DFT results

In$_{2}$NP (space group R3m) by PET-OMAD-S (machine-learned potential) -> 298.15 K entropy 113.08 J/(mol K)
rock-salt lithium iodide (LiI) by LDA -> α$_{V}$/3 (300 K) 41.70 ×10⁻⁶ K⁻¹, Gruneisen gamma at room temperature 2.008, constant-pressure heat capacity (Cp) at room temperature 51.18 J/(mol K), 298.15 K entropy 80.26 J/(mol K); vs experimental value: linear thermal expansion coefficient = 59 10⁻⁶/K, Grüneisen parameter = 2.26 (rock salt, single crystal, 295 K, thermodynamic), heat capacity = 50.28 J/(mol K) (298.15 K), standard entropy = 85.7 J/(mol K) (298 K)
TlSbTe2 (space group P-1) by a learned potential, harmonic, at constant volume, on a structure that the potential relaxed and DFT didn't -> harmonic vibrational heat capacity at T = 298 K using a machine-learning force field (MLFF) 98.4 J/(mol K)
rock-salt calcium monosulfide (CaS) by PET-OMAD-S (machine-learned potential) -> α$_{V}$/3 (300 K) 12.20 ×10⁻⁶ K⁻¹, Gruneisen gamma at room temperature 1.295, constant-pressure heat capacity (Cp) at room temperature 46.78 J/(mol K), 298.15 K entropy 56.72 J/(mol K); vs experimental value: linear thermal expansion coefficient = 14.7 10⁻⁶/K (273 to 1123 K), heat capacity = 47.4 J/(mol K) (single crystal, 298 K), standard entropy = 56.5 J/(mol K) (B1, 298 K)
B2 LaIn by PBEsol -> α$_{V}$/3 (300 K) 11.97 ×10⁻⁶ K⁻¹, Gruneisen gamma at room temperature 1.394, constant-pressure heat capacity (Cp) at room temperature 50.66 J/(mol K), 298.15 K entropy 99.32 J/(mol K)
Sc$_{2}$W$_{3}$Si$_{4}$ (space group P2$_{1}$/c) by a learned potential, quasi-harmonic to first order, at constant pressure, on a structure that the potential relaxed and DFT didn't -> heat capacity at constant pressure at 300 K by a learned potential 196.2 J/(mol K)
Hf$_{2}$NbCN$_{2}$ (space group I4mm) by PBEsol -> lowest optical-branch frequency at the BZ center (negative for an imaginary mode) 130.1 1/cm, α$_{V}$/3 (300 K) 7.168 ×10⁻⁶ K⁻¹, Gruneisen gamma at room temperature 2.176, constant-pressure heat capacity (Cp) at room temperature 118.80 J/(mol K), 298.15 K entropy 136.02 J/(mol K)
perovskite PbRuO$_{3}$ (space group Pnma) by PBEsol+DMFT at 600 K -> relative DMFT spectral weight of the magnetic ions at the poorer gap edge (taken as 0 for no gap or a gap set by a wide band) 0.0 %, electronic heat capacity coefficient by DMFT 26.5 mJ/(mol K²)
WNiP2 (space group P63/mmc), element: Ni by r2SCAN, harmonic, at constant volume -> lattice specific heat at 298 K in the harmonic approximation (r2SCAN) 86.4 J/(mol K)
Hf$_{3}$TiC$_{4}$ (space group Pm-3m) by PBEsol -> α$_{V}$/3 (300 K) 5.772 ×10⁻⁶ K⁻¹, Gruneisen gamma at room temperature 1.669, constant-pressure heat capacity (Cp) at room temperature 150.16 J/(mol K), 298.15 K entropy 144.24 J/(mol K)
Ta$_{3}$BTe$_{3}$ (space group P6$_{3}$/m), element: Te by a learned potential, harmonic, on a structure that the potential relaxed and DFT didn't -> upper edge divided by lower edge of the lowest-frequency gap in the phonon spectrum computed with a machine-learning force field (1 without a gap) 1.04, ZPE (MLIP) 33.0 meV/atom, MLIP vibrational entropy S$_{vib}$ at 298 K 247.8 J/(mol K), Te-projected average phonon frequency ⟨ω⟩ (ML potential) 137 1/cm, rms displacement of Te along one axis at 298 K from a machine-learned potential 0.075 Å
sodium hydride (NaH) (space group Fm-3m) by PBEsol (remark: doubtful) -> α$_{V}$/3 (300 K) 34.47 ×10⁻⁶ K⁻¹, Gruneisen gamma at room temperature 1.213, constant-pressure heat capacity (Cp) at room temperature 35.58 J/(mol K), 298.15 K entropy 38.12 J/(mol K); vs experimental value: linear thermal expansion coefficient = 64 10⁻⁶/K (295 K, quoted from Handbook of Physical Quantities), heat capacity = 36.39 J/(mol K) (298 K), standard entropy = 40 J/(mol K) (298.15 K, evaluated compilation)
cubic Laves phase LuAl$_{2}$ (space group Fd-3m) by PBEsol with the coupling to phonons -> Sommerfeld constant γ 6.11 mJ/(mol K²); vs experimental value: Sommerfeld coefficient = 5.61 mJ/(mol K²)
Zr$_{3}$B$_{4}$C (space group R-3m) by PBEsol, quasi-harmonic to first order, at constant pressure, with the electrons' part, if any -> isobaric heat capacity C$_{p}$ at room temperature (PBEsol) 136.0 J/(mol K)
Ni2O(CN2) (space group P-6m2) by PET-OMat, harmonic (on a structure that the potential relaxed and DFT didn't) -> upper edge divided by lower edge of the lowest-frequency gap in the phonon spectrum computed with a machine-learning force field (1 without a gap) 1.39, ZPE (MLIP) 87.6 meV/atom, MLIP vibrational entropy S$_{vib}$ at 298 K 106.2 J/(mol K), harmonic vibrational heat capacity at T = 298 K using a machine-learning force field (MLFF) 108.0 J/(mol K)
α-molybdenum diboride (MoB2) (space group P6/mmm), pressurized to 15 GPa by PET-OMAD-S (machine-learned potential) -> lowest optical-branch frequency at the BZ center (negative for an imaginary mode) 357.1 1/cm, α$_{V}$/3 (300 K) 8.835 ×10⁻⁶ K⁻¹, Gruneisen gamma at room temperature 2.693, constant-pressure heat capacity (Cp) at room temperature 49.86 J/(mol K), 298.15 K entropy 43.20 J/(mol K); vs experimental value: MoB2 (AlB2 type, P6/mmm) at ambient pressure: linear thermal expansion coefficient = 7.7 10⁻⁶/K
half-Heusler LiInSi by PBEsol -> lowest optical-branch frequency at the BZ center (negative for an imaginary mode) 250.5 1/cm, α$_{V}$/3 (300 K) 14.40 ×10⁻⁶ K⁻¹, Gruneisen gamma at room temperature 1.258, constant-pressure heat capacity (Cp) at room temperature 68.52 J/(mol K), 298.15 K entropy 85.83 J/(mol K)
Sr3Ca (space group Pm-3m) by PBEsol -> α$_{V}$/3 (300 K) 21.24 ×10⁻⁶ K⁻¹, Gruneisen gamma at room temperature 0.990, constant-pressure heat capacity (Cp) at room temperature 103.88 J/(mol K), 298.15 K entropy 205.52 J/(mol K)
SrS$_{3}$O$_{10}$ (space group P1) by a learned potential, harmonic, on a structure that the potential relaxed and DFT didn't -> upper edge divided by lower edge of the lowest-frequency gap in the phonon spectrum computed with a machine-learning force field (1 without a gap) 1.1, ZPE (MLIP) 98.6 meV/atom, MLIP vibrational entropy S$_{vib}$ at 298 K 272 J/(mol K)
KLiTe (space group P4/nmm) by PBEsol -> 298.15 K entropy 114.09 J/(mol K)
CsLaO$_{2}$ (space group P6$_{3}$/mmc) by r2SCAN, harmonic, at constant volume -> lattice specific heat at 298 K in the harmonic approximation (r2SCAN) 91.2 J/(mol K)
BaReO$_{3}$Cl$_{3}$ (space group Cm) by a learned potential, harmonic, on a structure that the potential relaxed and DFT didn't -> upper edge divided by lower edge of the lowest-frequency gap in the phonon spectrum computed with a machine-learning force field (1 without a gap) 1.15, ZPE (MLIP) 51.0 meV/atom, MLIP vibrational entropy S$_{vib}$ at 298 K 249.6 J/(mol K)
Pt4ZnAlSi (space group P4/mmm) by r2SCAN, harmonic, at constant volume -> lattice specific heat at 298 K in the harmonic approximation (r2SCAN) 162.4 J/(mol K)
Hf$_{3}$CuAu$_{2}$Al$_{3}$ (space group P-62m), element: Au by PBEsol, harmonic, at constant volume -> constant-volume heat capacity at 298 K (PBEsol, harmonic approximation) 210.6 J/(mol K)